Simulation summary

[hybrid DFT (HSE06)] USiAsO (Pmmn): calculated band gap = 0.00 eV
[hybrid DFT (HSE06)] F₂Mg₃O₈Se₂ (P2₁/c): calculated band gap = 6.16 eV
[hybrid DFT (HSE06)] Cl₂Cr (P2₁): calculated band gap = 3.57 eV
[hybrid DFT (HSE06)] Ag3AsSe4 (Pmn21): calculated band gap = 0.93 eV
[hybrid DFT (HSE06)] HfSe₃ (Cmcm): calculated band gap = 0.81 eV [expt.: HfSe3 (ZrSe3 type, P21/m): optical gap 1.02 eV (diffuse reflectance spectroscopy)]
[HSE06+D3] C₁₁H₂₄Cl₆In₂Te₂ (P1̄): calculated band gap = 4.62 eV
[revPBE+D3] AgNbO₃ (Pbcm): calculated band gap = 1.80 eV [expt.: band gap 2.8 eV (polycrystal, UV-vis absorption)]
[HSE06 with spin-orbit coupling] Pb₃SSe₂ (Cmcm): calculated band gap = 1.03 eV
[hybrid DFT (HSE06)] Br₄NbRbS (C2): calculated band gap = 2.59 eV
[hybrid DFT (HSE06)] half-Heusler CdLiP (F4̄3m): calculated band gap = 1.43 eV [expt.: band gap 1.3 eV (half-Heusler)]
[hybrid DFT (HSE06)] IP₂₁Rb₄ (Cmcm): calculated band gap = 1.90 eV
[DFT (PBEsol)] Au₁₀PdW₂Zn₃ (Amm2), (001) in-plane biaxial strain of -1.5%: calculated band gap = 0.00 eV
[hybrid DFT (HSE06)] Au3AgZn4 (R-3m): calculated band gap = 0.00 eV
[hybrid DFT (HSE06)] CTeY₂ (P6₃/mmc): calculated band gap = 0.00 eV
[hybrid DFT (HSE06)] AgF₁₂Fr₂Ga₃ (R3̄m): calculated band gap = 4.69 eV
[DFT (PBEsol)] Co₃Fe₅NiPd (Cm), ε_[010] = +1.5%, uniaxial: calculated band gap = 0.00 eV
[MN12-SX] AlPd₂Y (P6₃/mmc), at 9 gigapascals: calculated band gap = 0.00 eV
[DFT (r2SCAN)] As₂La₂Pt (P6₃/mmc): calculated band gap = 0.00 eV
[DFT (r2SCAN)] Y4SnSeS2 (P2/m): calculated band gap = 0.00 eV
[hybrid DFT (HSE06)] Ba₇CdGa₃₂O₅₆ (C2): calculated band gap = 3.92 eV
[DFT (r2SCAN)] CsGe₂PdPt (I4̄m2): calculated band gap = 0.00 eV
[DFT (r2SCAN)] CaCu₃P₂ (C2/m): calculated band gap = 0.00 eV
[rSCAN] C₃Ge₄Si (I4̄2m), (100) in-plane biaxial strain of +3%: calculated band gap = 0.45 eV
[r2SCAN+rVV10] La₂PdPtSb₂ (P3m1): calculated band gap = 0.00 eV
[hybrid DFT (HSE06)] Pt2VSe3 (P21/m): calculated band gap = 0.00 eV
[hybrid DFT (HSE06)] beta-CrO₄P (Cmcm): calculated band gap = 4.32 eV
[HSEsol] TiRh (Cmcm): calculated band gap = 0.00 eV [expt.: TiRh (phase not stated): band gap 0 eV (a metal, no gap)]
[HSE03] Zr3W2 (I4/mmm), -1.6% uniaxial strain along [001]: calculated band gap = 0.00 eV
[hybrid DFT (HSE06)] Br₂Cl₂K₂Mg (I4/mmm): calculated band gap = 5.57 eV
[DFT (r2SCAN)] CInTi₂ (P6₃/mmc): calculated band gap = 0.00 eV [expt.: band gap 0 eV (a metal, no gap)]
[optB88-vdW] Si₂Te (Cmcm), at 2 gigapascals: calculated band gap = 0.00 eV
[r2SCANh] Ge₁₁N₁₆Zr (Pm): calculated band gap = 3.44 eV